DFT results

1. SrHgO₂ in R-3m, rhombohedral: DFT (PBEsol) volume 20.1 Å³ per atom [experiment: SrHgO2 (P3221): volume 20.14 Å³/atom (diffraction)]
2. hexagonal magnesium diboride, at 10 GPa: PET-OMat-S (machine-learned potential) volume 9.1 Å³ per atom [experiment: MgB2 (P6/mmm) at ambient pressure: volume 9.68 Å³/atom (diffraction)]
3. lithium aluminum telluride in P-4m2, tetragonal: r2SCAN+rVV10 volume 29.3 Å³ per atom
4. Li2MnPO3N in Pmn21: r2SCAN+rVV10 volume 10.3 Å³ per atom
5. ReNiP in Pnma, orthorhombic: DFT (r2SCAN) volume 11.9 Å³ per atom
6. rocksalt barium selenide in Fm-3m, cubic: rSCAN volume 36.6 Å³ per atom [experiment: volume 35.94 Å³/atom (diffraction)]
7. NaYNi₂P₂ in P6₃/mmc, hexagonal: DFT (r2SCAN) volume 17.4 Å³ per atom
8. lithium hexafluoroplumbate in P-31m, trigonal: r2SCAN+rVV10 volume 11.0 Å³ per atom